First-principles data

[ensemble Monte Carlo (on r2SCAN's valleys corrected by HSE06)] SrLuCuSe₃ (space group #63): electron ⟨v⟩ over the first 50 nm travelled at F = 20 kV/cm = 0.17 10⁷ cm/s, v_drift (electrons, F = 20 kV/cm) = 0.179 10⁷ cm/s
[r2SCAN+rVV10 with HSE06 band edges] AgAlTe2 (space group I-42d), Al on Te's site, in the growth that favours it most: ΔEf(q = -3) with the Fermi energy at the VBM = 9.01 eV
[r2SCAN meta-GGA] La₃Ni₃Al (space group #63): modulus of rigidity (G) = 7.5 GPa, Young's modulus = 21.6 GPa, transverse contraction ratio = 0.44, mass per unit volume = 6.84 g cm⁻³, bulk modulus −V(∂P/∂V) = 60.1 GPa, A^U = 6.2
[r2SCAN meta-GGA] CaAg10Al2 (space group Fmmm): modulus of rigidity (G) = 27.5 GPa, Young's modulus = 74.8 GPa, transverse contraction ratio = 0.36, mass per unit volume = 8.15 g cm⁻³, bulk modulus −V(∂P/∂V) = 89.5 GPa, A^U = 0.64
[r2SCAN meta-GGA] La₅CoAl₂ (space group #55): electron occupation of the 3p subshell per aluminum atom = 2.1, occupied Al 3p band centre relative to EF = -1.05 eV
[r2SCAN meta-GGA] α-lithium amide (remark: without LO-TO splitting): maximum zone-center phonon frequency (no LO-TO splitting) = 3508 cm-1; vs experiment: highest zone-centre phonon 3332 cm⁻¹ (asymmetric N-H stretch)
[r2SCAN meta-GGA] EuZnAsF (space group #129): me* = 0.55 mₑ
[r2SCAN meta-GGA] Gd₂YPt₂CuIn₃ (space group #38): density of states at the Fermi level with spin-orbit coupling = 0.52 per eV per atom
[r2SCAN + spin-orbit coupling] Mn₃NiAl₄ (space group #123): m_orb(Ni) for M ∥ c = 0.002 μB, Ni orbital magnetic moment (spin quantization axis along a) = 0.000 μB
[DFT-LDA] Ba₄SeTe₃ (space group #47): min. optical phonon freq. at Γ (imag. as negative) = 42.59 cm-1
[r2SCAN+rVV10 with HSE06 band edges] PtN₂S₂ (space group #12), platinum vacancy (remark: further charges may be stable): E(+/0) - E_VBM = 0.85 eV, E_CBM - E(+/0) = 1.81 eV, E(0/-) - E_VBM = 1.98 eV, E_CBM - E(0/-) = 0.69 eV, E(-/2-) - E_VBM = 2.41 eV, E_CBM - E(-/2-) = 0.26 eV
[SevenNet-l3i5 (machine-learned potential)] Lu2SnN (space group R-3m): min. optical phonon freq. at Γ (imag. as negative) = 80.26 cm-1
[r2SCAN meta-GGA] Ag3Al5 (space group Cm): real relative permittivity (n² − k²) at 633 nm = -30, optical dielectric constant (imaginary part, 633 nm) = 29
[r2SCAN + spin-orbit coupling] Zr2FePdBi2 (space group I-42d) (remark: The undoped crystal's own electrons and holes change the coefficient by 10 μV/K or more up to 10¹⁸ per cm³ at 600 K and up to 10¹⁹ at 900 K, and the second set's often at heavier doping and lower temperature too. Those values, of which some even have their sign reversed, hang on the gap, and on giving electrons and holes the same relaxation time. HSE06 gives these bands a gap of 1.00 eV): intrinsic Seebeck coefficient along the a axis at 600 K = -32 μV K⁻¹, intrinsic Seebeck coefficient along the a axis at 900 K = -25 μV K⁻¹, Seebeck tensor component Scc at 600 K without doping = -556 μV K⁻¹, Seebeck tensor component Scc at 900 K without doping = -384 μV K⁻¹
[DFT (PBEsol)] copper(II) telluride (space group #160): calculated band gap = 0.00 eV
[r2SCAN meta-GGA] Ni₃RuSi₄ (space group #6): Vzz at the Ru nucleus = 8.10 ×10²¹ V/m², Ru-site field-gradient asymmetry parameter = 0.86, Ru quadrupolar coupling constant CQ (absolute value) = 90.1 MHz, position of the highest-frequency peak in the ruthenium NQR spectrum = 24.4 MHz